First-principles data

Ba3 Mn1 O24 Sr5 Ti7 (Cm) by r2SCAN+U => ⟨V_Bader⟩(Ba) 20.0 Å³, ⟨V_Bader⟩(Sr) 15.5 Å³, ⟨V_Bader⟩(Mn) 6.7 Å³, ⟨V_Bader⟩(Ti) 6.8 Å³, ⟨V_Bader⟩(O) 12.3 Å³
Al1 Ca1 Fe2 (Pmma) by r2SCAN => maximum ρλ over the transport axes 27.8 ×10⁻¹⁶ Ω m², spin polarization of the current 61 %
WS2 (P63/mmc), Br migration by the interstitial mechanism, bulk 2H, charge +1 by HSE06 => energy barrier for migration within the (0 0 1) plane 0.27 eV
Ca1 O4 V2 (P2₁/c) by r2SCAN+U shifted to the HSE06 gap => refractive index at 589 nm in a direction 41° from the a axis 2.17, n at 589 nm along the indicatrix axis 42° from the crystallographic c axis 2.26, refractive index along the b axis at 589 nm 2.31
H5 O8 P2 Tl1 (C2/c), electron carriers by r2SCAN + spin-orbit coupling => 300 K Seebeck coefficient when doped to 1e+18 carriers per cubic centimeter -628 μV/K, 300 K Seebeck coefficient when doped to 1e+19 carriers per cubic centimeter -431 μV/K, 300 K Seebeck coefficient when doped to 1e+20 carriers per cubic centimeter -245 μV/K, 300 K Seebeck coefficient when doped to 1e+21 carriers per cubic centimeter -94 μV/K
Fe1 H6 Li4 (Im3̄m) by r2SCAN => ΔE_hull 11 meV atom⁻¹, cohesive energy per atom 2.66 eV/atom, mass density 1.58 g/cm3
carbon dioxide-III (Cmce) by r2SCAN+D3 => wavenumber of the most intense Raman band in the region above 50 cm⁻¹ 123 1/cm, dS/dΩ of the strongest Raman line with ω > 50 cm⁻¹ 120.3 10⁻⁹ per cm and steradian, total Raman efficiency S_tot for shifts above 50 cm⁻¹ without LO lines 251.7 10⁻⁹ per cm and steradian, integrated intensity of the strongest Raman mode normalized to the total spectral area 48 %, highest zone-centre vibrational wavenumber excluding the longitudinal-optical (LO) shift 2390 1/cm; vs measured: CO2 (alpha-CO2 (cubic), Pa-3): highest zone-centre phonon = 2344 cm⁻¹ (film, 65 K, infrared transmission spectroscopy)
Al2 As5 B2 In1 (R3m), shear strain of +1.12% between the [112̄0] and [0001] directions by PBEsol => calculated bandgap energy 0.00 eV